Calculated properties

Formula  Space group  Case  Theory  Remark  Result  experiment
CuCo$_3$(PO$_4$)$_4$  Pm, no. 6  -  r2SCAN+U  -  energy above hull 82 meV/atom; density 3.78 g/cm³  -
Sn$_2$SbSe$_6$  C2/m, no. 12  -  r2SCAN+rVV10  -  permittivity at 633 nm (ε1) 9.5; permittivity at 633 nm (ε2) 2.9  -
Cs$_2$CaRuH$_6$  P$\bar{3}$m1, no. 164  -  HSE  -  computed band gap 2.5 eV  -
cesium sodium iron chloride double perovskite  -  -  HSE  -  computed band gap 3.1 eV  optical gap = 2.48 eV (at 90 K, by optical absorption, on a single crystal)
Rb$_2$La$_2$IrO$_7$  R$\bar{3}$c, no. 167  -  r²SCAN  -  largest spin moment within a sphere 1.16 μB; best other order less best altermagnet -14 meV per magnetic atom  -
ZrTiSe$_4$  P2/m, no. 10  -  HSE06 + spin-orbit coupling  -  undoped Seebeck coefficient (best conducting, 300 K) 181 μV/K; undoped Seebeck coefficient (best conducting, 600 K) 88 μV/K; undoped Seebeck coefficient (best conducting, 900 K) 52 μV/K; undoped Seebeck coefficient (second, 300 K) 254 μV/K; undoped Seebeck coefficient (second, 600 K) 96 μV/K; undoped Seebeck coefficient (second, 900 K) 41 μV/K  -
InGa$_2$N$_3$  I$\bar{4}$m2, no. 119  -  DFT-LDA  -  volume 12 Å³/atom  -
Pt$_2$SnSi$_2$  P6$_3$/mmc, no. 194  Ga-on-Sn substitution, site fraction 1/8  BEEF-vdW  -  substitution energy -0.2 eV  -
TiMoCo$_6$  P$\bar{6}$m2, no. 187  pressure: 8 GPa  PET-OMat-S (machine-learned potential)  -  volume 11 Å³/atom  -
K2Na(CO3)(HCO3)·2H2O  Pnma  -  r2SCAN+rVV10  -  hole mass (along a) 13 m_e; hole mass (along c) 14 m_e  -
TlScSn$_2$Br$_8$  P$\bar{1}$, no. 2  -  r2SCAN+rVV10  -  mean Bader basin volume (Tl) 31.9 Å³; mean Bader basin volume (Sc) 10.4 Å³; mean Bader basin volume (Sn) 25.1 Å³; mean Bader basin volume (Br) 35.3 Å³  -
NiPd$_2$  C2/m, no. 12  -  r²SCAN  -  site moments (Ni) 1.15 μB  -
MgGaAlTe$_2$Se$_2$  P1, no. 1  600 K  r2SCAN+rVV10  -  median free path (heat carriers) 42 nm; median speed (heat carriers) 2.0 km/s; median lifetime (heat carriers) 20 ps  -
KTlReCl$_6$  P$\bar{3}$1c, no. 163  -  HSE  -  computed band gap 3.0 eV  -
Mg$_2$SnSiN$_4$  I$\bar{4}$2m, no. 121  neutral vacant Si site, Si-rich chemical potentials  r²SCAN  -  formation energy 8.4 eV  -
Rh2PdSb  P4/mmm  -  r²SCAN  -  resistivity times mean free path along worst axis 16.5 ×10⁻¹⁶ Ω m²  -
W$_8$Hg  I4/mmm, no. 139  uniaxial strain ∥ [001]: +3.6%, transverse dimensions constant  CHGNet 0.3.0 (machine-learned potential)  -  lowest optical phonon at the zone centre (negative if imaginary) 49.90 cm⁻¹  -
Ta$_3$V$_8$Sn  P3m1, no. 156  -  r²SCAN  -  field gradient Vzz (Sn) 0.79 ×10²¹ V/m²; field gradient's asymmetry (Sn) 0.00  -
Cd$_2$Sn$_2$SbP$_3$  C2, no. 5  300 K  r2SCAN+rVV10  -  lattice thermal conductivity (a) 8.3 W/(m K); lattice thermal conductivity (b) 7.6 W/(m K); lattice thermal conductivity (c) 9.1 W/(m K)  -
Ta$_6$Nb$_5$Al  Immm, no. 71  -  r²SCAN  -  nearest neighbours (Nb–Nb) 2.81 Å; nearest neighbours (Ta–Nb) 2.83 Å; nearest neighbours (Ta–Al) 2.84 Å  -
Rb2Ac2USe6  C2/m  -  r2SCAN+rVV10  -  sizes of spin moments (with spin-orbit coupling, U) 1.87 μB  -
Y$_4$U$_2$O$_{11}$  C2, no. 5  -  r2SCAN+U  -  nearest neighbours (U–O) 2.15 Å; nearest neighbours (Y–O) 2.24 Å  -
glassy La-doped HfO$_2$ (21 cation % La)  -  -  r2SCAN+rVV10  a learned potential made the glass; this method failed its lab check; its conductivities tend to be low  Allen-Feldman thermal conductivity (100 K) 0.411 W/(m K); Allen-Feldman thermal conductivity (150 K) 0.557 W/(m K); Allen-Feldman thermal conductivity (200 K) 0.666 W/(m K); Allen-Feldman thermal conductivity (250 K) 0.744 W/(m K); Allen-Feldman thermal conductivity (400 K) 0.866 W/(m K); Allen-Feldman thermal conductivity (500 K) 0.903 W/(m K)  -
roquesite (copper indium disulfide)  -  -  r²SCAN  -  vibrational free energy (50 K) 35 meV/atom; vibrational free energy (100 K) 30 meV/atom; vibrational free energy (200 K) 11 meV/atom; vibrational free energy (298 K) -19 meV/atom; vibrational free energy (600 K) -151 meV/atom; vibrational free energy (1000 K) -386 meV/atom  -